KCuPaSe3 (Cmcm)
functional: r2SCAN+rVV10
EFG tensor eigenvalue Vzz for K: 0.32 ×10²¹ V/m²
asymmetry parameter of the electric field gradient at K: 0.80
absolute value of eQV_zz/h at the potassium nucleus: 0.467 MHz
highest nuclear quadrupole resonance frequency of potassium: 0.257 MHz
EFG tensor eigenvalue Vzz for Cu: 0.29 ×10²¹ V/m²
asymmetry parameter of the electric field gradient at Cu: 0.96

Fe6Ge2Si (P-62m, hexagonal)
functional: DFT-r2SCAN
frequency of the highest phonon mode: 478 cm-1
average phonon frequency ⟨ω⟩: 216 cm-1
Debye temp. (from avg. phonon frequency): 414 K
maximum phonon gap width Δω_max: 109 cm-1
phonon zero-point energy EZP: 40.2 meV per atom
gravimetric heat capacity at constant volume (298 K): 0.398 kJ/(kg K)

La5MgIr3O16 (P-1)
functional: DFT-r2SCAN
theoretical Eg (direct): 0.25 eV

Cr2Rh6Ir (C2/m, monoclinic)
functional: r2SCAN + SOC
spin contribution to the magnetization: 0.27 T

HfRu contact on zinc telluride (001)
functional: DFT-r2SCAN
interface energy E_int: 0.97 J/m²

K2TlNiF6 (R-3, rhombohedral)
functional: r2SCAN+U
energy offset ΔE to the next same-spin valence band: 0.36 eV

W2N3 (Cm), (11-2) surface
functional: DFT-r2SCAN
surface energy γ: 2.31 J/m²

W3Co3Al2 (R32, rhombohedral)
functional: EAM (force field)
C44: 67.86 GPa
Poisson's ratio νH in the Hill approximation: 0.355
longitudinal wave velocity of the polycrystalline aggregate: 4.824 km/s
transverse acoustic velocity vT in polycrystalline form: 2.285 km/s
Debye temperature ΘD from the average sound velocity: 310.9 K

Ba8BiP4 (F-43m)
functional: r2SCAN+rVV10
avg. Bader charge (Ba): 1.25 e
avg. Bader charge (Bi): -1.90 e
avg. Bader charge (P): -1.92 e

FeInO3 (C2/m, monoclinic)
functional: DFT-r2SCAN
magnetic moment: 0.00 μB/atom

CsCl-type ErAu
functional: optB88-vdW
cell volume per atom: 22.4 A^3/atom
experiment: volume 22.08 Å³/atom (diffraction)

CsC10 (Im-3, cubic)
functional: DFT-r2SCAN
formation energy: 0.18 eV atom⁻¹

As2O2Cl6 (P2_1/c, monoclinic)
functional: DFT-HSE06
theoretical electronic band gap: 4.08 eV

holmium contact on gallium arsenide (100)
functional: r2SCAN with HSE06 band edges
remark: this method failed a lab check: a barrier's change between two contacts on one III–V crystal; this method failed a lab check: a barrier's change between two nitrides or other such compounds on Si or Ge; 4f levels left out
n-type Schottky barrier height: 0.09 eV
p-type Schottky barrier height: 1.14 eV
experiment: Ho on GaAs: Schottky barrier for electrons 0.74 eV (film, 1e+16 carriers per cm³, MOCVD-grown GaAs, metal deposited in UHV, I-V)

ordered K0.375Na0.625Cl (R-3m, rhombohedral)
functional: r2SCAN+rVV10
theoretical Eg (direct): 5.73 eV

Zr6ZnAs2 (P-62m, hexagonal)
functional: DFT-r2SCAN
EFG tensor eigenvalue Vzz for Zn: -3.53 ×10²¹ V/m²
asymmetry parameter of the electric field gradient at Zn: 0.00
absolute value of eQV_zz/h at the zinc nucleus: 10.4 MHz
highest nuclear quadrupole resonance frequency of zinc: 3.13 MHz
EFG tensor eigenvalue Vzz for As: 1.91 ×10²¹ V/m²
asymmetry parameter of the electric field gradient at As: 0.00